{"formula": "La7Mo7O30", "sg": "R-3, No. 148", "xc": "PBEsol+U", "remark": "without LO-TO splitting", "highest Γ-point phonon frequency [cm-1]": 858}
{"formula": "MgV2Te2O10", "sg": "P-1, No. 2", "xc": "r2SCAN shifted to the HSE06 gap", "long-wavelength index of refraction": 2.29, "optical permittivity ε_opt": 5.25, "refractive index at 589 nm": 2.41, "birefringence Δn at long wavelengths": 0.238, "refractive-index anisotropy at 589 nm": 0.309, "Abbe no.": 13}
{"formula": "RbNaZn2P2", "sg": "P-3m1", "case": "C on P's site", "xc": "HSE06 hybrid DFT", "(0/-) charge transition level above the VBM [eV]": 0.40, "(0/-) charge transition level below the CBM [eV]": 1.21}
{"formula": "Zn7In6", "sg": "R-3m, No. 166", "xc": "r2SCAN meta-GGA", "absorptive part of the interband relative permittivity at 3 eV": 8.1, "absorptive part of the interband relative permittivity at 5 eV": 1.5}
{"formula": "Bi4V2O11", "sg": "P21/c, No. 14", "xc": "r2SCAN meta-GGA", "shear modulus [GPa]": 36.4, "Young modulus [GPa]": 87.7, "Poisson's ratio": 0.20, "mass per unit volume [g/cm3]": 7.53, "modulus of hydrostatic compression [GPa]": 48.7, "universal anisotropy index A^U": 0.77}
{"formula": "chalcopyrite zinc tin arsenide", "sg": "I-42d, No. 122", "case": "+1% (001) biaxial strain", "xc": "r2SCAN meta-GGA", "E(ε) − E(0) [meV/atom]": 1.446, "direction-averaged in-plane stress σ_ip (positive for tension) [GPa]": 0.913}
{"formula": "monolayer PdS2 on NiTe2", "xc": "r2SCAN+rVV10", "unrelaxed W_sep [J m⁻²]": 0.316, "interlayer spacing at the contact [Å]": 3.154, "contact work function [eV]": 4.659, "vacuum level (VL) shift due to the added sheet [eV]": 0.004}
{"formula": "B3 aluminum arsenide", "experiment": "C44 = 59 GPa", "xc": "GGA-PBEsol", "elastic stiffness constant C33 [GPa]": 108, "elastic stiffness constant C44 [GPa]": 51.5, "elastic stiffness constant C66 [GPa]": 51.5}
{"formula": "LaCm3O4Cl4", "sg": "Amm2, No. 38", "xc": "r2SCAN meta-GGA", "d_NN(Cm–O) [Å]": 2.31, "shortest La–O distance [Å]": 2.37, "shortest La–Cl distance [Å]": 3.11, "d_NN(Cm–Cl) [Å]": 3.12}
{"formula": "HfCoAs", "sg": "Pnma, No. 62", "case": "positive charge carriers (holes)", "xc": "HSE06 + spin-orbit coupling", "thermoelectric power (TEP) at 900 K with doping of 1e+18 per cubic centimetre [μV K⁻¹]": -49, "thermoelectric power (TEP) at 900 K with doping of 1e+19 per cubic centimetre [μV K⁻¹]": -48, "thermoelectric power (TEP) at 900 K with doping of 1e+20 per cubic centimetre [μV K⁻¹]": -39, "thermoelectric power (TEP) at 900 K with doping of 1e+21 per cubic centimetre [μV K⁻¹]": 52}
{"formula": "W2CrSe4Te2", "sg": "P3m1", "case": "at 6 GPa", "xc": "evGW0@r2SCAN", "theoretical VBM–CBM gap [eV]": 0.6}
{"formula": "BaPt2Ga", "sg": "Pmmn, No. 59", "xc": "r2SCAN meta-GGA", "unscreened plasma energy of the conduction electrons [eV]": 4.20, "minimum unscreened plasma energy over polarizations [eV]": 1.46, "lowest plasmon energy [eV]": 22.99, "plasmonic figure of merit −ε′/ε″ at 633 nm": 0.30, "solar absorptance α_s (opaque) [%]": 45, "luminous transmittance of a 10 nm thick film [%]": 35}
{"formula": "Mg2GeTe4", "sg": "I-42m, No. 121", "xc": "r2SCAN meta-GGA", "directionally averaged hole effective mass (harmonic mean) [m0]": 0.556}
{"formula": "Ba3IrO6", "sg": "C2/m, No. 12", "case": "(110) face", "xc": "r2SCAN meta-GGA", "remark": "perhaps lowered by a distortion", "surface formation energy [J m⁻²]": 0.8}
{"formula": "Na2Y2O(BO3)2", "sg": "P21/c, No. 14", "xc": "r2SCAN meta-GGA", "sodium phonon band centre [cm-1]": 189, "yttrium phonon band centre [cm-1]": 192, "boron phonon band centre [cm-1]": 901, "oxygen phonon band centre [cm-1]": 463}
{"formula": "KY(TeO3)2", "sg": "Pnma, No. 62", "experiment": "a = 13.563, b = 5.991, c = 8.56 Å (298 K, diffraction, on the paper's own axes)", "xc": "r2SCAN+D3", "lattice parameter along the a axis [Å]": 13.473, "unit-cell parameter b [Å]": 6.011, "cell length c [Å]": 8.400}
{"formula": "SrRuTeO6", "sg": "P312, No. 149", "xc": "r2SCAN meta-GGA", "mean atomic volume [Å³/atom]": 14}
{"formula": "VCo", "sg": "Pm-3m, No. 221", "xc": "r2SCAN meta-GGA", "shear modulus [GPa]": 103, "Young modulus [GPa]": 267}
{"formula": "PtO2(O2)", "sg": "C2/m, No. 12", "xc": "r2SCAN+rVV10", "maximum local spin magnetic moment μ_spin within a sphere [μ_B]": 0.56}
{"formula": "ZrSnTe4", "sg": "Cmc21, No. 36", "case": "uniaxially strained by +2.25% along [010]", "xc": "HSE06+D3", "longest center-to-vertex distance in the Te coordination polyhedron [Å]": 3.079}
{"formula": "Nb2Si2O8(SO4)", "sg": "Cc, No. 9", "xc": "HSE06 hybrid DFT", "optical permittivity ε_opt": 3.01, "refraction index": 1.73, "refractive index anisotropy (Δn)": 0.037, "optical reflectivity at photon energies below E_g": 0.072, "electronic polarisability [Å³ per formula unit]": 24.0}
{"formula": "P63/mmc C(0001) on Fm-3m TiC(100)", "xc": "r2SCAN+rVV10", "separation work [J m⁻²]": 0.42, "closest atomic contact across the interface [Å]": 3.50, "contact potential difference [eV]": -0.33}
{"formula": "Ca2CoRu3B4", "sg": "P-4m2, No. 115", "xc": "r2SCAN meta-GGA", "density of states at the Fermi energy [per eV per atom]": 0.34}
{"formula": "Mg2TiO4", "sg": "Imma", "case": "at 16 GPa", "xc": "HSE06 hybrid DFT", "theoretical VBM–CBM gap [eV]": 5.2}